Computed values

When In3PO4 in P6_3 is calculated with r2SCAN meta-GGA, the powder d_eff is 15.7 pm/V, the maximum SHG coefficient d for parallel pump and harmonic polarizations is 33.9 pm/V and the Miller's delta is 0.082 pm/V.

When Li2ScHfPd2In2 in P-4m2 is calculated with r2SCAN meta-GGA, the V/N is 17 Å3/atom.

We ran r2SCAN+rVV10 on Er(10-10) (P6_3/mmc) grown on TaO2(110) (P4_2/mnm) and found that its work of separation W_sep is 3.07 J/m², its shortest interatomic distance across the interface is 2.23 Å and its contact potential difference (CPD) is 0.0831 eV.

We ran r2SCAN meta-GGA on MgGeWO6 in P-31c and found that its bulk modulus is 140 GPa.

We ran r2SCAN+rVV10 on Pm-3m SmRh(110) on P21/c As2S3(010) (remark: this method failed a lab check: work of separation) and found that its work of separation W_sep is 2.13 J/m².

We ran r2SCAN meta-GGA on Yb2MgRuO6 in R-3 and found that its modulus of the Yb atomic spin moment with SO coupling is 0.61 μ_B and its modulus of the Ru atomic spin moment with SO coupling is 1.37 μ_B.

We ran r2SCAN meta-GGA on L21 Fe2TaGa and found that its Fe–Ga nearest-neighbor distance is 2.59 Å and its Fe–Ta nearest-neighbor distance is 2.59 Å.

We ran r2SCAN+U on FeCrIrO6 in P-31c (at 600 K) and found that its wavenumber below which modes carry 50% of the heat in a polycrystal with 100 nm grains is 83 cm^-1 and its wavenumber below which modes carry 90% of the heat in a polycrystal with 100 nm grains is 225 cm^-1.

We ran HSE06 hybrid DFT on CsK2I3 in P-3m1 (remark: without LO-TO splitting) and found that its highest Γ-point phonon frequency is 119 cm^-1.

We ran PBE+D3 on B1 magnesium oxide and found that its static dielectric constant ε_0 is 10. Experimentally, it has a static permittivity of 9.7 (298 K).

We ran r2SCAN+rVV10 shifted to the HSE06 gap on K2TcOCl5 in Pnma and found that its a-axis refractive index at 589 nm is 1.97, its RI at 589 nm (along b) is 1.96 and its index of refraction along c at a wavelength of 589 nm is 1.96.

When cubic boron arsenide in F-43m (-3% [001] uniaxial strain) is calculated with HISS, the calculated bandgap energy is 1.5 eV. Measurements on unstrained BAs (zincblende, F-43m) find a band gap of 1.83 eV (single crystal, UV-Vis transmission).

When Ca6N3Br2F in P-3m1 is calculated with r2SCAN meta-GGA, the principal EFG component V_zz at the Br site is 11.2 ×10²¹ V/m², the EFG asymmetry (Br) is 0.00, the size of the Br NMR quadrupolar coupling C_Q is 83.9 MHz, the highest ν_NQR(Br) is 42.0 MHz, the principal EFG component V_zz at the F site is -1.78 ×10²¹ V/m² and the EFG asymmetry (F) is 0.00.

When Ba7Ge(BO3)6 in R-3 (temperature: 600 K) is calculated with r2SCAN meta-GGA, the median phonon mean free path for heat conduction is 8.3 nm, the median heat-carrier speed is 2.0 km/s and the median heat-carrier lifetime is 3.6 ps.

We ran r2SCAN meta-GGA on Y2Fe3B6 in Cmmm and found that its net magnetization is 0.0 Bohr magnetons per atom.

We ran r2SCAN meta-GGA on BaFe2Si2 in I4/mmm (remark: With all its spins parallel, the crystal lies 70 meV per spin above this order in r2SCAN, which is far less than in the model. So its spins don't follow the model, and none of these values can be relied on) and found that its Néel temperature is 280 K, its magnetic transition temperature from mean-field theory (MFT) is 976 K and its Curie–Weiss temperature is -2240 K.

When cubic SrVO3 in Pm-3m is calculated with r2SCAN+U, the vanadium site moment is 0.87 μ_B and the oxygen site moment is -0.04 μ_B.

We ran DFT (PBEsol) on Sc3GaAl2N6 in P-3m1 and found that its bulk modulus is 229 GPa.

We ran DFT-LDA on ordered In0.25Ga0.25Al0.5N in C2/m (remark: doubtful: it includes the strain energy of another functional's geometry) and found that its ΔH_f is -0.8 eV per atom.

We ran r2SCAN+rVV10 on Cs2ScInTe4 in Fddd and found that its number of 5p electrons per indium atom in filled states is 1.9, its number of 5s electrons per tellurium atom in filled states is 1.8, its barycentre of the filled part of the Te 5s band referenced to the valence band edge E_v is -10.12 eV, its number of 5p electrons per tellurium atom in filled states is 4.7 and its barycentre of the filled part of the Te 5p band referenced to the valence band edge E_v is -1.42 eV.

We ran r2SCAN+rVV10 with HSE06 band edges on a Cs interstitial in ordered Cs0.4Rb0.6Br in C2/m (under the most favorable growth conditions for the defect) and found that its E_f(q = +1, E_F = E_VBM) is -3.33 eV and its E_f(q = 0, E_F = E_VBM) is 1.66 eV.

When CuMnS2 in I-42d is calculated with r2SCAN meta-GGA, the orbital-resolved DOS at E_F for Cu 3d (eV⁻¹ per Cu atom) is 0.46, the orbital-resolved DOS at E_F for Mn 3d (eV⁻¹ per Mn atom) is 0.30 and the orbital-resolved DOS at E_F for S 3p (eV⁻¹ per S atom) is 0.48.

When the (100) face of ε-Cu3Sn in Pmmn (outermost layer Cu3Sn, subsurface Cu3Sn) is calculated with r2SCAN meta-GGA, the isotropic surface stress f (tensile positive) is 3.4 N/m.

When TlIn2S4 in I-4 is calculated with r2SCAN meta-GGA (remark: the magnetic order is undecided), the net magnetization is 0.0 Bohr magnetons per atom.

When LaAg6F12 in R-3 is calculated with r2SCAN meta-GGA, the ΔH_f is -1.9 eV per atom.

When CaLa2GaO in P4/mmm is calculated with r2SCAN meta-GGA, the unscreened Drude plasma frequency ħω_p is 3.06 eV, the lowest principal unscreened plasma frequency is 2.47 eV, the position of the lowest plasmon resonance is 7.85 eV, the plasmonic quality factor −ε_1/ε_2 at 633 nm is 0.16, the solar-weighted absorptance of an optically thick sample is 46 % and the daylight transmittance of a 10 nm film is 30 %.

We ran r2SCAN meta-GGA on Fe4Ni in R-3m and found that its maximum local magnetic moment is 2.98 μ_B, its saturation magnetisation μ_0M_s is 2.42 T, its magnitude of the spin polarization at the Fermi level is 55 % and its E(lowest non-FM order) − E(FM) is 138 meV per magnetic atom. In the lab, Fe0.8Ni0.2 (alloy) shows a saturation moment per atom of 2.22 μB.

When A15 V3Pd is calculated with optPBE-vdW, the lowest optical-branch frequency at the BZ center (negative for an imaginary mode) is 81.42 cm^-1.

We ran HSE06 hybrid DFT on AgCuIn2Te4 in I-4 (pressure: 4 GPa) and found that its volumetric strain is -7.381 %.

We ran r2SCAN+rVV10 on NbWS4 in Pm and found that its W–S nearest-neighbor distance is 2.41 Å and its Nb–S nearest-neighbor distance is 2.45 Å.

When BaSiGe in P2/c (2/2 superlattice) is calculated with DFT-LDA, the electronic DOS in a window of about ±0.4 eV centered on the Fermi energy is 0.262 states/eV per atom.

We ran r2SCAN meta-GGA on ScHfCu6 in Pmm2 and found that its real part of the relative permittivity at 633 nm is -0.57 and its Im(ε) at 633 nm is 13.